First-principles data

Calculations on monoclinic HfO2 [P21/c] with MS2 yield a volume of 11.4 Å³/atom. When it is measured, the volume is 11.53 Å³/atom (diffraction).
Calculations on InTlAl3Sb5 [Imm2] with LDA (remark: doubtful: the gap is so narrow that the bands may be crossed or inverted) yield a calculated smallest direct gap of 0.103 eV.
With r2SCAN+U shifted to the HSE06 gap, we obtain for Ca2FeNpO6 [P-1] a refractive index at long wavelengths of 2.20, an electronic permittivity of 4.85, a refractive index at 589 nm of 2.40, a birefringence at long wavelengths of 0.089, a birefringence at 589 nm of 0.209 and an onset of direct absorption at 1 per μm of 2.25 eV.
Calculations on defect wurtzite C2HN3 with r2SCAN yield a field gradient Vzz (C) of -0.54 ×10²¹ V/m², a field gradient's asymmetry (C) of 0.54, a field gradient Vzz (H) of 2.87 ×10²¹ V/m², a field gradient's asymmetry (H) of 0.31, a quadrupole coupling size (H) of 0.198 MHz and a highest NQR line (H) of 0.164 MHz.